TiCd in #129 / GGA-PBEsol / resistivity times mean free path, ρλ (in the basal plane): 12.80 10⁻¹⁶ Ω m² / resistivity times mean free path, ρλ (along c): 19.89 10⁻¹⁶ Ω m²
Na₃FeOCl₄ in #11 / r2SCAN+U / net magnetic moment: 0.00 μB/atom
rock-salt quicklime in #225, -1.5% [001] uniaxial strain / GGA-PBEsol / energy relative to the unstrained cell: 2.107 meV/atom / uniaxial stress, positive in tension: -3.359 GPa
zinc-blende cadmium telluride, +2% (001) biaxial strain / GGA-PBEsol / shear modulus (Hill average): 14.08 GPa / Young's modulus (Hill average): 37.68 GPa / energy relative to the unstrained cell: 3.136 meV/atom / mean in-plane stress, positive in tension: 0.756 GPa / Poisson's ratio (Hill average): 0.338; vs measured: unstrained CdTe (F-43m): shear modulus 14 GPa (polycrystal, 298 K), Young's modulus 36.5 GPa (polycrystal, 298 K, hot-pressed Irtran), Poisson's ratio 0.4
Rb₄CuO₄ in #8 / r²SCAN / density: 4.29 g/cm³ / cohesive energy: 3.14 eV/atom
LaSBr (lanthanum sulfide bromide) in #62 / r²SCAN / net magnetic moment: 0.00 μB/atom
AlB₃N₄ in #215 / GGA-PBEsol / theoretical band gap: 3.44 eV
Ga₂HfSe₄ in #164 / r2SCAN+D4 / density: 5.99 g/cm³ / energy above competing phases: 3 meV/atom
PdPS (palladium phosphide sulfide) in #36 / HSE06 / theoretical least direct gap: 1.68 eV; vs measured: PdPS (Pbcn): optical gap 1.38 eV (single crystal, 298 K, optical transmission)
willemite-II silicon nitride / GGA-PBE / theoretical smallest direct gap: 4.213 eV; vs measured: Si3N4 (c (cubic), Fd-3m): band gap 4.8 eV
PAsO₄ in #62, freestanding sheet, number of layers: 2 / r2SCAN+D3(BJ) / cleavage energy: 1.02 J/m2
LiBeP in #129 / PET-OMat-S (machine-learned potential) / formation energy: -0.60 eV/atom
CdSbSe₂I in #12 / r2SCAN+rVV10 / mean electron effective mass: 0.34 m_e
LaCuSi₃ in #107 / PBEsol with the coupling to phonons / Sommerfeld coefficient γ: 7.85 mJ/(mol K²)
CsHg₄Cl₅ in #12 / r2SCAN+rVV10 / density: 6.49 g/cm³ / energy above competing phases: 19 meV/atom / cohesive energy: 2.07 eV/atom
BaSeO₃ (barium selenite) in #11 / HSE06+D3 / volume: 16.9 Å³/atom
pyrite-type zinc diselenide / r²SCAN / Fröhlich coupling α of the electrons: 0.84 / binding of the electrons' large polaron: 18.1 meV / Fröhlich coupling α of the holes: 0.97 / binding of the holes' large polaron: 21.0 meV / mean energy of the longitudinal polar phonons: 21 meV / electronic permittivity behind the polarons: 10.26
GeAsSe in C2/m / r2SCAN+D4 / volume: 28.4 Å³/atom; vs measured: GeAsSe (Pnna): volume 24.94 Å³/atom (diffraction)
Cs₄Li₃F₇ in #5 / DD-r2SCANH with spin-orbit coupling / theoretical band gap: 10.20 eV
AcI₃ (actinium iodide) in #63 / r2SCAN+D4 / density: 6.06 g/cm³
NbVO5 in Cm, -3.6% biaxial strain in the (001) plane, other dimensions held / r²SCAN / energy relative to the unstrained cell: 44.99 meV/atom / mean in-plane stress, positive in tension: -16.03 GPa
Gd3Bi in Pm-3m / r²SCAN / density: 9.32 g/cm³ / cohesive energy: 4.11 eV/atom / states at Fermi level: 0.81 per eV per atom
LiZn₃ in #194 / GGA-PBE / highest zone-centre vibration of the computed cell: 365.4 cm⁻¹
Mg₂Zn₂Ta₂O₉ in #147, nonmagnetic calculation / r2SCAN+rVV10 / density: 7.06 g/cm³ / cohesive energy: 6.03 eV/atom
NaReO4 in I41/a, +2.4% biaxial strain in the (001) plane / GGA-PBEsol / energy relative to the unstrained cell: 1.462 meV/atom / mean in-plane stress, positive in tension: 0.878 GPa
stannite copper magnesium tin sulfide / r²SCAN / formation energy: -0.73 eV/atom
L12 NbRh₃ / GGA-PBEsol / bulk modulus: 284 GPa
Gd₂Mg₃Tl₃ in #65 / r²SCAN / density: 8.25 g/cm³ / energy above competing phases: 32 meV/atom / cohesive energy: 2.72 eV/atom / states at Fermi level: 0.59 per eV per atom
ordered Zr₀.₅Hf₀.₅N in #166, at the lattice parameters of ZrTiN₂ / GGA-PBEsol / bulk modulus: 405 GPa
CoAs₂O₇ in #5 / r2SCAN+U / formation energy: -1.11 eV/atom
NbOI₂ (niobium oxide diiodide) in #2 / r2SCAN, of the electrons alone / refractive index: 2.636 / birefringence: 0.642
graphite (carbon) in #194, freestanding sheet, number of layers: 2 / LDA / cleavage energy: 0.14 J/m2